Computed values

[vdW-DF] Ba₄AlInSn₂As₂ (Pm): mean atomic volume = 39.4 Å³ per atom
[r2SCAN+rVV10] YCl₃ (C2/m): mean net atomic charge of Y from Bader analysis = 2.18 e, mean net atomic charge of Cl from Bader analysis = -0.73 e
[HSE06] Ti₃Pd₅ (P4/mmm), (110) in-plane biaxial strain of +0.8% (remark: doubtful: the k-mesh, or the interpolation on it, may be too coarse): near-Fermi-level density of states (DOS, window half-width ≈ 0.2 eV) = 0.417 states/eV per atom
[r²SCAN] CaNi₂Zn₂ (I4/mmm): bandwidth of hyperbolic dispersion = 0.00 eV, avg. Im ε_inter for λ from 800 to 2500 nm = 47
[r²SCAN] Li₃FeN₂ (Ibam): average spin moment per Fe atom including induced moments = 3.81 μ_B
[rVV10] alpha-As2Te3 (C2/m), -3% uniaxial strain along [001]: min. optical phonon freq. at Γ (imag. as negative) = 41.82 cm^-1
[r²SCAN] NbAs₂ (C2/m): stiffness matrix element C11 = 325 GPa, stiffness matrix element C12 = 59.1 GPa, stiffness matrix element C13 = 69.1 GPa, stiffness matrix element C22 = 228 GPa, stiffness matrix element C23 = 77.4 GPa, stiffness matrix element C33 = 257 GPa
[r2SCAN+rVV10] Ag₂SnCl₄ (I4₁/amd): mean net atomic charge of Ag from Bader analysis = 0.62 e, mean net atomic charge of Sn from Bader analysis = 1.36 e, mean net atomic charge of Cl from Bader analysis = -0.65 e
[r²SCAN] Mg₂ZnMoN₄ (I4̄2m): high-frequency dielectric constant = 5.65, lattice contribution to the permittivity ε_latt = 5.95, real part of the refractive index = 2.38, Δn = 0.233, R (below Eg) = 0.166, electronic polarizability = 14.6 Å³ per formula unit
[r2SCAN with HSE06 band edges] SrLaGaO4 (I4mm), Pr on La's site, in the growth that favours it most (remark: further charges may be stable): formation energy ΔEf with the Fermi level at the center of the bandgap = -0.07 eV
[r2SCAN+rVV10] LiICl6 (C2/m): electron effective mass along a direction 2° from [001] = 0.47 m_0, mn* at 2° to the bc-plane normal = 4.0 m_0, me* along b = 4.2 m_0
[r²SCAN] HfAl₂ (Fd3̄m): stiffness matrix element C11 = 283 GPa, stiffness matrix element C12 = 50.3 GPa, stiffness matrix element C44 = 101 GPa
[r2SCAN+rVV10] C₂₈H₂₄N₂O₂S (C2): formation energy relative to the convex hull = 192 meV/atom, atomisation energy per atom = 5.15 eV per atom, mass density = 1.40 g cm⁻³
[r2SCAN with HSE06 band edges] CaGa₂Se₄ (Fddd), fluorine-on-selenium substitution, lattice site 32h, frac. coords 0.0 0.09 0.25, in the growth limit where the defect forms most readily: formation energy ΔEf with the Fermi level at the center of the bandgap = 1.83 eV
[HSE12s] Sr₂CdSb₂ (Cmc2₁): calculated Eg = 1.18 eV
[r²SCAN] CuSbS (Pmn2₁): interband imaginary permittivity ε″ at 3 eV = 12, interband imaginary permittivity ε″ at 5 eV = 6.7
[HSE06+D3] rutile MgF₂ (remark: the highest of several in any direction): long-wavelength LO phonon frequency ωLO = 631 cm^-1
[r²SCAN] YIrSbO (P4/nmm): N(EF) = 0.31 per eV per atom
[PBEsol] Pt₂ZnGe₂ (P3̄m1), external pressure of 4 GPa: calculated Eg = 0.00 eV
[r²SCAN] NaTiO(PO4) (P21/c): mean atomic volume = 11.3 Å³ per atom
[PBEsol] cuprostibite (Cu₂Sb): mean atomic volume = 15.8 Å³ per atom [experiment: volume 16.28 Å³/atom (diffraction)]
[r²SCAN] V₂NiPd (P4/mmm): nearest-neighbour Ni–Pd distance = 2.59 Å, V–V nearest-neighbor distance = 2.59 Å
[r2SCAN+rVV10 shifted to the HSE06 gap] CaBi₂O₄ (R3̄m): long-wavelength refractive index = 2.14, high-frequency dielectric constant = 4.60, n at 589 nm = 2.24, Δn(λ → ∞) = 0.091, birefringence at 589 nm = 0.114, reciprocal dispersive power = 15
[r²SCAN] Nb₃Al₂C (P4₁32), Nb 3d core electrons, reference: niobium, in space group 229: binding energy relative to the Fermi level = 203.15 eV, core-level shift = 0.85 eV, initial-state contribution to the core-level shift = 0.78 eV, relaxation contribution to the binding energy shift = 0.07 eV